ordered CuAlTe₀.₅S₁.₅ [C2], magnesium incorporated on the copper sublattice (Mg_Cu) by HSE06 (remark: further charges may be stable) => (+/-) defect level above the top of the valence band 2.14 eV, (+/-) defect level below the bottom of the conduction band 0.24 eV
Gd₅Ge₃C [P6₃/mcm], (112̄0) surface by r2SCAN => E_surf 1.11 J/m2
film of ferroelectric orthorhombic HfO₂(210) on face-centered cubic Pt(111) by r2SCAN+rVV10 (remark: this method missed its lab check) => film material's bulk static relative permittivity normal to the interface 19.4, bulk ε∞ of the film material along the surface normal 4.71
LaEuH₅ [I4₁md] by r2SCAN => unscreened plasma energy of the conduction electrons 1.08 eV, minimum Drude plasma frequency over polarization directions 0.99 eV, first (lowest) plasmon energy 13.68 eV, fraction of incident sunlight absorbed by an opaque specimen 81 %, visible light transmittance of a 10 nm film 80 %, spectral width of the hyperbolic regime 0.00 eV
ordered Rb₀.₅K₀.₅AuS [Amm2] by r2SCAN+rVV10 => mh* (∥ a) 0.58 m_0, mh* (∥ b) 1.4 m_0, effective mass of holes in the c direction 3.1 m_0
HfFeSi [P6̄2m] by r2SCAN => Drude plasma frequency 1.99 eV, Fermi velocity vF (rms) 2.51 ×10⁵ m/s, interconnect figure of merit ρλ 34.1 ×10⁻¹⁶ Ω m², smallest principal plasma frequency 1.37 eV, max. plasma freq. 2.84 eV, product of bulk resistivity and mean free path (ρ0λ) along the optimal axis 17.7 ×10⁻¹⁶ Ω m²
La₃RhAuO [P2₁/m] by r2SCAN => R(450 nm) 42 %, R(550 nm) 38 %, R(633 nm) 45 %, R(650 nm) 46 %
Be₂CdZn₂Se₅ [R3m] by SevenNet-l3i5 (machine-learned potential) => lowest zone-centre optic mode frequency (negative when imaginary) 31.51 1/cm
Ti2Ta5Nb5 [C2/m] by r2SCAN => electric field gradient Vzz at Ti 0.41 ×10²¹ V/m², η of the EFG at Ti 0.37, modulus of the titanium nuclear quadrupole coupling e²Qq/h 2.46 MHz, Ti NQR frequency ν_NQR (highest line) 0.519 MHz
RbLuMnSe3 [Cmcm] by r2SCAN+rVV10 => VB1–VB2 splitting in the spin channel of the VBM 0.00 eV
ordered Ba₀.₇₅Sr₀.₂₅Si₂O₂N₂ [P1] by r2SCAN => incompressibility 85 GPa
KTl₂BiI₆ [R3] by r2SCAN+rVV10 => energy above hull (E_hull) 53 meV atom⁻¹, atomisation energy per atom 2.48 eV per atom, mass density 5.16 g/cc, formation energy E_f calculated with spin–orbit coupling (SOC) -0.718 eV per atom
ScGa2 [Cmmm] by r2SCAN+rVV10 => incompressibility 85 GPa
chalcopyrite LiAlTe₂ by diffusion Monte Carlo on cohesion (with LDA's fixed nodes, against r2SCAN+rVV10) => diffusion Monte Carlo correction to the cohesive energy -0.01 eV per atom
TaIr2Ga [I4/mmm], (100) surface, 4.0 Å film by rMS-RPBEl => mean density of states in a window of roughly ±0.2 eV centred on EF 0.926 states/eV per atom
melt-quenched amorphous Ga₂₈Te₆₆Se₆ by r2SCAN+rVV10 (remark: a learned potential made the glass) => specific heat capacity in the harmonic approximation at 500 K 0.227 J/(g K), specific heat capacity in the harmonic approximation at 600 K 0.228 J/(g K)
red bronze KMo3O9 [C2/m] by r2SCAN+U => calculated band gap 0.84 eV
perovskite NaMgF₃ [Pnma] by r2SCAN => modulus of rigidity (G) 47 GPa, Young's modulus 117 GPa; vs experiment: shear modulus 46.7 GPa (perovskite, 298 K, Voigt-Reuss-Hill average)
K₃SiTe₃ [C2/m] by r2SCAN+rVV10 => incompressibility 18 GPa
Cu₂O₂F [I4/mmm] by r2SCAN => unscreened plasma energy of the conduction electrons 1.90 eV, first (lowest) plasmon energy 0.55 eV, width of the transparent window on the high-energy side of the plasmon 0.09 eV, −ε1/ε2 at 633 nm 0.54, fraction of incident sunlight absorbed by an opaque specimen 49 %, visible light transmittance of a 10 nm film 61 %
film of tetragonal Sn(110) on tetragonal Bi₂OS₂(001) by r2SCAN+rVV10 => minimum atom–atom distance between film and substrate 3.57 angstrom
CaTi₂TeO₈ [C2/m] by r2SCAN => average net Bader charge per Ca atom 1.62 e, average net Bader charge per Ti atom 2.32 e, average net Bader charge per Te atom 3.53 e, average net Bader charge per O atom -1.22 e
PbB₄O₇ [Pmn2₁], boron self-interstitial (Bᵢ) by HSE06 (remark: further charges may be stable) => (3+/2+) defect level above the top of the valence band 3.59 eV, (3+/2+) defect level below the bottom of the conduction band 2.04 eV, (2+/+) defect level above the top of the valence band 4.14 eV, (2+/+) defect level below the bottom of the conduction band 1.49 eV
VRh₄Pt₄ [I4/mmm] by PBEsol => volume 14.0 Å³ per atom
RbTlCaF₄ [I4mm] by r2SCAN+SOC => SOC-induced valence-band spin splitting 5 meV, energy separation of the spin-split conduction bands 9 meV, coefficient α of the linear-in-k spin splitting in the conduction band 0.28 eV Å
C₄H₆CdO₂S₄ [C2/c] by r2SCAN+rVV10 => mean Cd Bader volume 17.6 Å3, mean H Bader volume 6.0 Å3, mean C Bader volume 8.6 Å3, mean O Bader volume 12.7 Å3, mean S Bader volume 26.6 Å3
CsCl-type ScAs by PET-OMat-S (machine-learned potential) => formation energy -0.88 eV per atom; vs experiment: ScAs (Fm-3m): formation enthalpy -268 kJ/mol (298 K, thermochemical tables)
SrScAg2 [P4/mmm] by r2SCAN => ε′(633 nm) -0.94, optical dielectric constant (imaginary part, 633 nm) 8.8
Ca₂Cu₄In₃ [Cmce] by r2SCAN => imaginary part of the interband dielectric function at 3 eV 7.4, imaginary part of the interband dielectric function at 5 eV 5.5
ordered Mg₀.₅Cd₀.₅Te [P4̄m2], electrons in the conduction band by r2SCAN+SOC => thermopower S with 1e+18 carriers/cm³ at 900 K -412 μV K⁻¹, thermopower S with 1e+19 carriers/cm³ at 900 K -225 μV K⁻¹, thermopower S with 1e+20 carriers/cm³ at 900 K -106 μV K⁻¹
Cu₂Au₂TiO₄ [P2₁/m] by r2SCAN+U => volume 12.2 Å³ per atom
melt-quenched amorphous 94.2SiO₂–5.8P₂O₅ (mol%) by r2SCAN+rVV10 (remark: a learned potential made the glass) => ε∞ 2.20, static dielectric constant 3.97